Rb has an electron affinity of 0.49 eV.

What is the electron affinity of Sr? It is 0.052 eV.

What is the electron affinity of Y? It is 0.31 eV.

Tables give the electron affinity of Zr as 0.43 eV.

The measured electron affinity of Nb is 0.92 eV.

The measured electron affinity of Mo is 0.75 eV.